Crystal & Symmetry & System & observed & Functional & Result \\
\hline
BeZnS$_{2}$ & P$\bar{4}$m2 & - & - & MACE-MPA-0 (machine-learned potential) & frequency of the lowest Γ-point optical mode (negative values denote imaginary frequencies) 139.2 cm-1 \\
spinel CuCr$_{2}$S$_{4}$ & - & - & a = 9.82 Å (diffraction) & PBEsol & ρ$_{calc}$ 4.327 g cm⁻³; ⟨d$_{NN}$⟩ 2.259 Å; length of lattice vector a 9.684 Å; mean nearest-neighbour (NN) distance of chromium for a coordination number of 6 2.350 Å \\
KBr2Cl & P21/m & - & - & r2SCAN & static dielectric constant ε$_{0}$ 31.7 \\
La2PtI2 & R-3m & - & - & rev-vdW-DF2 & E$_{form}$ -1.35 eV per atom \\
CsGa$_{27}$Ge$_{25}$Te$_{26}$ & R3 & - & - & r²SCAN+rVV10 & cell volume per atom 31.1 Å³/atom \\
chalcopyrite ZnSnAs$_{2}$ & - & - & - & PET-OMAD-S (machine-learned potential) & bulk modulus B$_{0}$ 58 GPa \\
SiGe & P$\bar{6}$m2 & - & Si0.5Ge0.5 (alloy, amorphous): optical gap = 1.43 eV (film, hydrogenated a-Si,Ge:H, about 50 at.% Ge, magnetron sputtered, Tauc plot) & PBE & theoretical bandgap 0.34 eV \\
Ca2AsI & R-3m & temperature: 300, doping: 19 & - & a constant relaxation time in r²SCAN with spin-orbit coupling & n-type Seebeck coefficient S (10¹⁹ cm⁻³, 300 K, CRTA) -304 uV/K; CRTA Seebeck coefficient α at n$_{h}$ = 10¹⁹ cm⁻³ and T = 300 K 282 uV/K \\